With r2SCAN+rVV10, we obtain for α-magnesium silver antimonide a shear modulus of 21 GPa and a Young's modulus of 58 GPa. Measurements on MgAgSb (I-4c2) find a Young's modulus of 55 GPa (polycrystal, nanostructure, indentation).

With r2SCAN+rVV10, we obtain for C14H34N4O4 (P-1) a shear modulus of 7.0 GPa, a Young's modulus of 18.6 GPa, a Poisson ratio of 0.33, a density of 1.27 g/cm³, a hydrostatic bulk modulus of 13.8 GPa and a universal anisotropy index of 6.0.

With r2SCAN, we obtain for Nb2RuSi2 (P4/mbm) a shear modulus of 129 GPa, a Young's modulus of 323 GPa, a Poisson ratio of 0.25, a density of 7.53 g/cm³, a hydrostatic bulk modulus of 216 GPa and a universal anisotropy index of 0.10.

Calculations on Cs2IrOCl5 (I4mm) with r2SCAN yield a shear modulus of 7 GPa and a Young's modulus of 17 GPa.

With r2SCAN, we obtain for SmTl (P4/mmm) a shear modulus of 17.8 GPa, a Young's modulus of 48.5 GPa, a Poisson ratio of 0.36, a density of 10.5 g/cm³, a hydrostatic bulk modulus of 59.2 GPa and a universal anisotropy index of 6.5.

Calculations on Zr6N5 (C2/m) with r2SCAN yield a shear modulus of 122 GPa and a Young's modulus of 311 GPa.

Calculations on Ni2IrSn4 (R-3m) with r2SCAN yield a shear modulus of 53 GPa and a Young's modulus of 139 GPa.

Calculations on SnAsTe (P-3m1) with r2SCAN+rVV10 yield a shear modulus of 20 GPa and a Young's modulus of 50 GPa.

Calculations on Ni6GeP2 (P-62c) with LDA yield a shear modulus of 53 GPa and a Young's modulus of 147 GPa.

With r2SCAN+U, we obtain for Gd2V2O7 (Fd-3m) a shear modulus of 89.8 GPa, a Young's modulus of 235 GPa, a Poisson ratio of 0.31, a density of 6.84 g/cm³, a hydrostatic bulk modulus of 204 GPa and a universal anisotropy index of 0.09.

Calculations on Y3Mg3Rh2Au (P-62m) with r2SCAN yield a shear modulus of 29.0 GPa, a Young's modulus of 77.8 GPa, a Poisson ratio of 0.34, a density of 6.45 g/cm³, a hydrostatic bulk modulus of 82.7 GPa and a universal anisotropy index of 0.22.

With r2SCAN, we obtain for PdB2O4 (I-42d) a shear modulus of 119 GPa, a Young's modulus of 299 GPa, a Poisson ratio of 0.26, a density of 4.91 g/cm³, a hydrostatic bulk modulus of 204 GPa and a universal anisotropy index of 0.20. When PdB2O4 (I-42d) is measured, the density is 4.92 g/cm³ (CuB2O4 type, single crystal, calculated from lattice parameters, X-ray).

Calculations on ZnGe(PO4)2 (P3221) with r2SCAN+rVV10 yield a shear modulus of 25 GPa and a Young's modulus of 63 GPa.

With r2SCAN, we obtain for ZrTi2Ni4Sb4 (I-42m) a shear modulus of 67.9 GPa, a Young's modulus of 172 GPa, a Poisson ratio of 0.27, a density of 7.26 g/cm³, a hydrostatic bulk modulus of 122 GPa and a universal anisotropy index of 0.01.

With r2SCAN, we obtain for BaLaGa4 (Immm) a shear modulus of 39.8 GPa, a Young's modulus of 96.4 GPa, a Poisson ratio of 0.21, a density of 5.87 g/cm³, a hydrostatic bulk modulus of 54.5 GPa and a universal anisotropy index of 0.07.

Calculations on Ti3Ni2Rh2 (C2/m) with r2SCAN yield a shear modulus of 56.8 GPa, a Young's modulus of 155 GPa, a Poisson ratio of 0.37, a density of 8.11 g/cm³, a hydrostatic bulk modulus of 191 GPa and a universal anisotropy index of 1.6.